Computed values

formula	space group	system	functional	remark	result	lab value
YZrNi2	Amm2	-	r2SCAN	-	reflectivity (450 nm) 54 %; reflectivity (550 nm) 55 %; reflectivity (633 nm) 55 %; reflectivity (650 nm) 56 %	-
Ca4AsS2Cl	I4/mmm	-	PBEsol	-	formation energy -1.95 eV per atom	-
NiGe2	Fm-3m	spin-orbit: if heavy	anisotropic Eliashberg theory in r2SCAN	-	Tc (anisotropic Eliashberg, r2SCAN, any SOC correction included) 0.4 K	-
PuHBr4	P-1	-	r2SCAN+rVV10	-	Bader partial charge averaged over Pu sites 1.92 e; Bader partial charge averaged over H sites 0.29 e; Bader partial charge averaged over Br sites -0.55 e	-
FeMoO4	P2_1/c	-	r2SCAN+U	-	⟨V_Bader⟩(Fe) 9.8 Å³; ⟨V_Bader⟩(Mo) 10.9 Å³; ⟨V_Bader⟩(O) 15.1 Å³	-
NbW3Be8	P3m1	-	r2SCAN	-	V/N 10.7 Å³ per atom	-
amorphous Ge10Te77Se13	-	-	r2SCAN+rVV10	a learned potential made the glass; this method failed its lab check; its conductivities tend to be low	100 K thermal conductivity by the Allen-Feldman (AF) method 0.121 W/(m·K); 150 K thermal conductivity by the Allen-Feldman (AF) method 0.124 W/(m·K); 200 K thermal conductivity by the Allen-Feldman (AF) method 0.126 W/(m·K); 250 K thermal conductivity by the Allen-Feldman (AF) method 0.126 W/(m·K); 400 K thermal conductivity by the Allen-Feldman (AF) method 0.127 W/(m·K); 500 K thermal conductivity by the Allen-Feldman (AF) method 0.127 W/(m·K)	-
CsCoFeO4	Cm	-	HSE06	-	maximum local magnetic moment 3.59 μB; Js 0.00 T	-
Sr4SbAsN	Cmcm	-	r2SCAN+rVV10	-	net spin moment 0.06 μ_B/atom	-
ZrNb5C6	C2/m	-	r2SCAN	-	C44 231 GPa; C55 232 GPa; C66 203 GPa; C15 -38.6 GPa; C25 36.4 GPa; C35 1.9 GPa	-
HfB12	Fm-3m	-	r2SCAN	-	critical temperature for superconductivity with Coulomb parameter μ* = 0.10 7.8 K; critical temperature for superconductivity with Coulomb parameter μ* = 0.16 5.1 K	-
zinc-blende ZnS	F-43m	-1% uniaxial strain along [001]	SCAN+rVV10	-	V/N 19.2 Å³ per atom	unstrained ZnS (F-43m): volume 19.84 Å³/atom (diffraction)